DFT results

At the r2SCAN meta-GGA level, GaVO4 (I-4) shows a bulk over shear modulus of 0.95, a longitudinal sound speed of 2.93 km/s, a transverse sound speed of 1.94 km/s, a mean sound speed of 2.12 km/s, a Debye temperature of 235 K and a minimum lattice thermal conductivity of 0.52 W/(m K).
At the r2SCAN meta-GGA level, La2Ni4AuSb3 (P-4m2, tetragonal) shows a states at Fermi level with spin-orbit coupling of 0.46 per eV per atom.
At the HSE06 with spin–orbit coupling level, FeSe2 (Pa-3, cubic) shows a undoped Seebeck coefficient (900 K) of -705 μV/K.
According to r2SCAN meta-GGA, CrMn2Pt9 (P4/mmm, tetragonal) has an elastic constant (C11) of 321 GPa, an elastic constant (C12) of 191 GPa, an elastic constant (C13) of 186 GPa, an elastic constant (C33) of 323 GPa, an elastic constant (C44) of 113 GPa and an elastic constant (C66) of 112 GPa.
At the r2SCAN meta-GGA level, Mn2AlB2 MAB phase (+1% uniaxial strain along [100]) shows a density of states within about 0.2 eV of the Fermi level of 0.319 states/eV per atom, a spin polarisation near the Fermi level of 60.06 %, a largest spin moment on one atom of 0.530 μB, an energy relative to the unstrained cell of 0.935 meV/atom and a uniaxial stress, positive in tension of 3.557 GPa. Experiment gives unstrained Mn2AlB2 (Cmmm) an ordered moment of 0.71 μB (for Mn, at 1.6 K, by neutron diffraction).
According to r2SCAN+rVV10, Sn3GeSe4 (Pmn21) has a nearest neighbours (Ge–Se) of 2.58 Å and a nearest neighbours (Sn–Se) of 2.84 Å.
According to r2SCAN+rVV10 and r2SCAN, BiS2 (C2/m, monoclinic) has a strongest infrared line of 75 cm-1, a strongest infrared line's intensity of 671 km/mol, a total infrared intensity of 1807 km/mol and a highest polar longitudinal frequency of 299 cm-1.
At the r2SCAN meta-GGA level, ZrReSi (P-62m, hexagonal) shows a field gradient Vzz (Zr) of 5.39 ×10²¹ V/m², a field gradient's asymmetry (Zr) of 0.48, a quadrupole coupling size (Zr) of 22.9 MHz, a highest NQR line (Zr) of 6.60 MHz, a field gradient Vzz (Re) of 19.9 ×10²¹ V/m² and a field gradient's asymmetry (Re) of 0.13.
According to r2SCAN meta-GGA, Ti4ZnB6 (Cmmm, orthorhombic) has a density of 5.02 g/cm³, an energy above competing phases of 15 meV/atom, a cohesive energy of 6.16 eV/atom and a states at Fermi level of 0.21 per eV per atom.
According to r2SCAN meta-GGA, Zr3NbIn2 (Cmmm, orthorhombic) has an elastic constant (C44) of 59.9 GPa, an elastic constant (C55) of 64.4 GPa and an elastic constant (C66) of 12.6 GPa.
At the r2SCAN meta-GGA level, La8RhAg2 (C2/m, monoclinic) shows an elastic constant (C44) of 15.1 GPa, an elastic constant (C55) of 7.4 GPa, an elastic constant (C66) of 21.7 GPa, an elastic constant (C15) of -6.0 GPa, an elastic constant (C25) of -1.0 GPa and an elastic constant (C35) of -3.8 GPa.
According to SG4, Pb2SeTe (P-3m1) (remark: without LO-TO splitting) has a highest zone-center phonon of 124 cm⁻¹.
At the HSE06 hybrid DFT level, MgZnCuInS4 (I-4) shows a calculated band gap of 2.25 eV.
At the r2SCAN meta-GGA level, Pt8Sn (I4/mmm, tetragonal) shows a states at the Fermi level of 1.00 per eV per atom.
At the r2SCAN meta-GGA level, Y2Au5Zn5 (Pmmm, orthorhombic) (remark: metallic, and in good metals electrons carry most of the heat) shows a bulk over shear modulus of 2.76, a longitudinal sound speed of 3.90 km/s, a transverse sound speed of 1.93 km/s, a mean sound speed of 2.16 km/s, a Debye temperature of 244 K and a minimum lattice thermal conductivity of 0.62 W/(m K).
At the r2SCAN+U+rVV10 shifted to the HSE06 gap level, FeIrBr6 (P-31c, trigonal) shows a refractive index at 589 nm (across c) of 2.96 and a refractive index at 589 nm (along c) of 2.48.